DFT results

Task: estimate the r2SCAN+U result for triclinic NiV2O6 [P-1].
Answer: average volume per atom 11 Å³ per atom
Experiment gives it a volume of 10.88 Å³/atom (diffraction).

Task: estimate the BEEF-vdW result for trigonal HfSn2Te6 [P-3m1] (under biaxial strain of +2% in the (0001) plane).
Answer: average volume per atom 35 Å³ per atom